At the DFT (r2SCAN) level, cubic Y2O3 (Ia-3) shows a volume at 300 K of 15.07 Å³/atom, a density at 300 K of 4.98 g/cm³, a static bulk modulus of 149 GPa, a bulk modulus at 0 K of 146 GPa, a bulk modulus at 300 K of 144 GPa and a heat capacity at constant pressure at 300 K of 102.0 J/(mol K). As measured, Y2O3 (Ia-3) has a volume of 14.81 Å³/atom (diffraction), a density of 5.03 g/cm³ (bcc), a bulk modulus of 145 GPa and a heat capacity of 102 J/(mol K) (298.15 K, evaluated compilation).

According to DFT (r2SCAN), Ga3NbTi4 (No. 139) has an energy above hull of 49 meV/atom, a cohesive energy of 4.66 eV/atom, a states at Fermi level of 0.39 per eV per atom, an unenhanced Sommerfeld coefficient of 7.28 mJ/(mol K²) and a density of 6.42 g/cm³.

At the DFT (r2SCAN) level, Na4HoNp3N8 (C2/m) (remark: 4f levels left out) shows an energy above hull of 0.0 meV/atom, a states at Fermi level of 0.04 per eV per atom, an unenhanced Sommerfeld coefficient of 1.6 mJ/(mol K²), a density of 7.74 g/cm³ and a net moment without 4f moments of 2 μB per formula unit.

According to r2SCAN+rVV10, amorphous La13.2Al12.4Hf12O62.4 (remark: a learned potential made the glass) has a vibrational entropy at 300 K of 2.45 k_B per atom and a zero-point energy of 68.5 meV/atom.